We ran PBEsol on the (100) surface plane of Y₂Au₂Bi (P4/mbm) (11.8 Å thick film) (remark: doubtful) and found that its near-Fermi-level density of states (DOS, window half-width ≈ 0.2 eV) is 0.683 states/eV per atom.
We ran r2SCAN on AlTiN₂ (P4/mmm) and found that its phonon free energy at 50 K is 79 meV per atom, its phonon free energy at 100 K is 79 meV per atom, its phonon free energy at 200 K is 74 meV per atom, its phonon free energy at 298 K is 64 meV per atom, its phonon free energy at 600 K is -2 meV per atom and its phonon free energy at 1000 K is -144 meV per atom.
When VPd₃ (P6₃/mmc) is calculated with r2SCAN, the plasma frequency ω_p is 3.97 eV, the Fermi-surface rms average of v_F is 3.51 ×10⁵ m/s, the ρλ is 12.5 ×10⁻¹⁶ Ω m², the smallest principal plasma frequency is 3.20 eV, the largest principal value of ω_p is 4.30 eV and the resistivity × MFP along the best axis is 11.1 ×10⁻¹⁶ Ω m².
We ran r2SCAN+rVV10 with HSE06 band edges on Cmcm TiSi2(001) on P63/mmc MoSe2(0001) (remark: this method failed a lab check: a barrier's change between two metals on one substrate) and found that its n-SBH is 0.444 eV and its p-SBH is 0.958 eV.
We ran r2SCAN+SOC on C₈H₁₀Br₂N₆Zn (P1̄) and found that its magnitude of the valence-band spin splitting is 0.00 meV, its k-linear spin-splitting coefficient of the valence band is 0.00 eV Å, its energy separation of the spin-split conduction bands is 0.00 meV and its conduction-band spin-splitting constant α is 0.00 eV Å.
When Ca₃SF₃ (R3̄) is calculated with r2SCAN, the interstitial electron count per f.u. is 0.48.
We ran r2SCAN on Mg₂InAl (R3̄m) and found that its nearest-neighbour Mg–Al distance is 2.95 angstrom and its nearest-neighbour Mg–In distance is 3.11 angstrom.
We ran r2SCAN+rVV10 with HSE06 band edges on InAs(100) on top of cubic CdSe(100), lattice match 3 and found that its valence band offset E_v(InAs) − E_v(CdSe) is 0.54 eV.
When La₄SbAs₂P (P2/m) is calculated with r2SCAN+rVV10, the P 3p PDOS at E_F (states/eV/P atom) is 0.023.
We ran r2SCAN on Er₉Fe₁₀Ge₁₀ (Immm) and found that its mean Bader charge on erbium atoms is 1.48 e, its mean Bader charge on iron atoms is -0.07 e and its mean Bader charge on germanium atoms is -1.27 e.
We ran HSE06 on RbRhS2 (P-3m1) and found that its theoretical lowest direct bandgap is 2.496 eV.
We ran r2SCAN on Rh₃Ga (Pmmn) and found that its intensity reflection coefficient at 450 nm is 61 %, its intensity reflection coefficient at 550 nm is 64 %, its intensity reflection coefficient at 633 nm is 67 % and its intensity reflection coefficient at 650 nm is 68 %.
We ran r2SCAN on defect wurtzite C₂HN₃ and found that its incompressibility is 276 GPa. Experiment gives it a bulk modulus of 258 GPa (powder, synchrotron X-ray diffraction on decompression).
When YRuIn2 (Cmcm) is calculated with r2SCAN, the magnetic moment is 0.00 μB/atom.
We ran PET-OMat-S (machine-learned potential) on Nb₅Ag₂ (I4/mmm) and found that its cell volume per atom is 18.2 A^3/atom.
We ran r2SCAN on VP₄ (C2/c) ((100) in-plane biaxial strain of -1.6%) and found that its a-axis lattice constant is 5.272 angstrom, its lattice parameter b is 10.79 angstrom, its length of lattice vector c is 5.753 angstrom, its density ρ is 3.780 g/cm^3, its mean distance to the closest neighbouring atom is 2.232 angstrom and its shortest bond length from P to its first coordination sphere is 2.206 angstrom. In the lab, VP4 (C2/c) shows a = 5.259, b = 10.997, c = 5.879 Å (structure refinement, on the paper's own axes).